First-principles data

| compound | symmetry | system | theory | remark | result | experimental value |
|---|---|---|---|---|---|---|
| MoZnO<sub>4</sub> | P2<sub>1</sub>/c | - | PET-OMat-S (machine-learned potential) | - | atomic volume 26.9 Å³ per atom | MoZnO4 (P-1): volume = 14.27 Å³/atom (diffraction) |
| SnFeMn<sub>2</sub> | Imm2 | - | DFT-r2SCAN | - | average atomic basin volume of manganese from Bader analysis 13.3 Å3; average atomic basin volume of iron from Bader analysis 14.3 Å3; average atomic basin volume of tin from Bader analysis 20.6 Å3 | - |
| TaAs<sub>2</sub> | C2/m | - | DFT-r2SCAN | - | dω/dP of the highest-frequency phonon 3.6 cm-1/GPa; mode Grüneisen parameter γ(ω<sub>max</sub>) 1.84; lowest mode Grüneisen parameter γ<sub>i</sub>, excluding modes below 50 cm-1 0.4; bulk modulus of elasticity 142 GPa | - |
| Sn<sub>8</sub>Ni<sub>6</sub>Co<sub>3</sub>Ti<sub>8</sub>Li<sub>3</sub> | R3m | - | DFT-HSE06 | - | calculated band gap E<sub>g</sub> 0.64 eV | - |
| Ti<sub>10</sub>C<sub>9</sub> | C2/c | - | DFT-r2SCAN | - | average QTAIM charge of Ti 1.69 e; average QTAIM charge of C -1.87 e | - |
| La3ZnAl3 | C2/m | - | DFT-r2SCAN | - | plasma energy ħω_p 1.80 eV; RMS Fermi velocity 2.39 ×10⁵ m/s; ρλ 40.0 ×10⁻¹⁶ Ω m²; minimum plasma frequency 1.67 eV; largest principal plasma frequency 1.99 eV; resistivity–mean free path product along the best axis 35.4 ×10⁻¹⁶ Ω m² | - |
| Pt<sub>5</sub>Mn<sub>3</sub> | Cmmm | - | DFT-r2SCAN | - | G 90.4 GPa; Young modulus 236 GPa; Poisson's coefficient ν 0.30; density ρ 15.9 g cm⁻³; bulk modulus of elasticity 200 GPa; universal anisotropy index (5G_V/G<sub>R</sub> + K<sub>V</sub>/K<sub>R</sub> − 6) 0.52 | - |
| V<sub>2</sub>NbO<sub>6</sub> | Cmcm | - | r²SCAN+U | the magnetic order is undecided | net magnetization 0.00 μB/atom | - |
| BiFe2CmO6 | Pmc21 | - | r²SCAN+U | - | energy above the convex hull 17 meV/atom; density ρ 9.23 g cm⁻³; net magnetic moment 0.00 μB per formula unit; ΔE<sub>f</sub> with SOC -2.060 eV atom⁻¹ | - |
| BiCu<sub>2</sub>LiS<sub>4</sub> | I-42m | +0.75% biaxial strain parallel to (001) | DFT-HSE06 | - | frequency of the lowest Γ-point optical mode (negative values denote imaginary frequencies) 69.20 cm⁻¹ | - |
| AlCu<sub>2</sub>CaS<sub>4</sub> | I-42m | - | DFT-r2SCAN | - | main component V<sub>zz</sub> of the EFG tensor at Ca 0.39 ×10²¹ V/m²; electric field gradient asymmetry η at the calcium nucleus 0.00; unsigned quadrupole coupling constant (QCC) of Ca 0.380 MHz; highest nuclear quadrupole resonance frequency of calcium 0.081 MHz; main component V<sub>zz</sub> of the EFG tensor at Cu 2.03 ×10²¹ V/m²; electric field gradient asymmetry η at the copper nucleus 0.00 | - |
| TaNbS | P4/nmm | - | DFT-r2SCAN | - | bulk modulus B<sub>0</sub> 86 GPa | - |
| AlAgS<sub>2</sub> | P3m1 | - | DFT-PBEsol | - | G<sub>Hill</sub> 35.66 GPa; E<sub>VRH</sub> 94.24 GPa; elastic tensor component C<sub>11</sub> 134.9 GPa; elastic tensor component C<sub>12</sub> 52.45 GPa; elastic tensor component C<sub>13</sub> 58.45 GPa | - |
| ZnTa<sub>4</sub>GeC<sub>2</sub> | P-6m2 | - | DFT-r2SCAN | - | occupation n_5d per Ta atom 4.0; normalized first moment of the occupied Ta 5d projected density of states about E<sub>F</sub> -3.52 eV; occupation n_3d per Zn atom 9.9; normalized first moment of the occupied Zn 3d projected density of states about E<sub>F</sub> -7.05 eV; occupation n_4s per Ge atom 1.3; normalized first moment of the occupied Ge 4s projected density of states about E<sub>F</sub> -9.43 eV | - |
| Ca2Pt2Zn | Immm | - | r²SCAN+rVV10 | - | enthalpy of formation -0.92 eV atom⁻¹ | - |
| C<sub>16</sub>H<sub>12</sub>CdCl<sub>2</sub>N<sub>4</sub>O<sub>2</sub> | C2/c | - | r²SCAN+rVV10 | - | main component V<sub>zz</sub> of the EFG tensor at Cl -7.30 ×10²¹ V/m²; electric field gradient asymmetry η at the chlorine nucleus 0.21; unsigned quadrupole coupling constant (QCC) of Cl 14.4 MHz; highest nuclear quadrupole resonance frequency of chlorine 7.27 MHz | - |
| Ti2ZnAl3 | Cmmm | - | MS-B86bl | - | electronic density of states near the Fermi level (within about 0.2 eV) 0.473 states/eV per atom | - |
| Ac3MnGa2O9 | C2/m | - | r²SCAN+U | - | average QTAIM charge of Mn 1.82 e; average QTAIM charge of Ga 2.00 e; average QTAIM charge of Ac 2.29 e; average QTAIM charge of O -1.41 e | - |
| Zr5Nb3 | P4/mmm | - | DFT-r2SCAN | - | calculated band gap E<sub>g</sub> 0.00 eV | - |
| Al<sub>5</sub>Rh<sub>2</sub>Hf | I4/mmm | - | DFT-r2SCAN | - | interband part of Im ε(ω) at a photon energy of 0.5 eV 32; interband part of Im ε(ω) at a photon energy of 0.75 eV 19; interband part of Im ε(ω) at a photon energy of 1 eV 24; interband part of Im ε(ω) at a photon energy of 1.25 eV 29; interband part of Im ε(ω) at a photon energy of 1.5 eV 29; interband part of Im ε(ω) at a photon energy of 2 eV 22 | - |
| CdMg<sub>2</sub>O<sub>3</sub> | Immm | - | vdW-DF-cx | - | calculated band gap E<sub>g</sub> 1.69 eV | - |
| CsZr6CI14 | Cmce | - | r²SCAN+rVV10 | - | main component V<sub>zz</sub> of the EFG tensor at Cs -3.14 ×10²¹ V/m²; electric field gradient asymmetry η at the cesium nucleus 0.23; unsigned quadrupole coupling constant (QCC) of Cs 0.260 MHz; highest nuclear quadrupole resonance frequency of cesium 0.056 MHz; main component V<sub>zz</sub> of the EFG tensor at C -0.71 ×10²¹ V/m²; electric field gradient asymmetry η at the carbon nucleus 0.00 | - |
| V<sub>3</sub>GaO<sub>8</sub> | Cm | - | r²SCAN+U | the magnetic order is undecided | maximum local magnetic moment 0.86 μB; spontaneous magnetization 0.17 T; ferromagnetic stabilization energy relative to the lowest competing magnetic order 1 meV per magnetic atom | - |
| TiTl<sub>2</sub>I<sub>2</sub>Cl<sub>4</sub> | I4/mmm | - | r²SCAN+rVV10 shifted to the HSE06 gap | - | ordinary refractive index at 589 nm 2.65; refractive index for 589 nm light polarised parallel to the c-axis 2.62 | - |
| In<sub>2</sub>Pd<sub>9</sub>Te | P4/mmm | - | DFT-HSE06 | - | calculated band gap E<sub>g</sub> 0.00 eV | - |
| AgPt<sub>4</sub>Ni | P4/mmm | - | DFT-r2SCAN | - | logarithmic derivative of the magnetic moment with respect to volume 0.37; bulk modulus of elasticity 217 GPa | - |
| Ba<sub>9</sub>Ge<sub>4</sub>O | I4/m | - | DFT-HSE06 | - | calculated lowest direct bandgap 0.57 eV | - |
| ThRb<sub>2</sub>Br<sub>5</sub>Cl | I4mm | - | r²SCAN+rVV10 shifted to the HSE06 gap | - | ordinary refractive index at 589 nm 1.82; refractive index for 589 nm light polarised parallel to the c-axis 1.81 | - |
| PdSr<sub>3</sub>Ba<sub>2</sub> | Immm | -2.4% equibiaxial strain in (001), other strain components zero | DFT-HSE06 | - | frequency of the lowest Γ-point optical mode (negative values denote imaginary frequencies) 31.15 cm⁻¹ | - |
| KSbS<sub>2</sub> | C2/c | at T = 300 K | r²SCAN+rVV10 | - | cutoff frequency for 50% of the phonon heat transport 33 cm⁻¹; cutoff frequency for 90% of the phonon heat transport 143 cm⁻¹ | - |
| Mo<sub>6</sub>Ta<sub>5</sub>Ti | Immm | - | DFT-r2SCAN | - | real relative permittivity (n² − k²) at 633 nm -2.2; imaginary part of the dielectric function at 633 nm 16 | - |
| Cu<sub>2</sub>BaTe<sub>2</sub> | Fddd | - | r²SCAN+SOC | - | band gap E<sub>g</sub> including spin-orbit coupling (r2SCAN) 0.88 eV | - |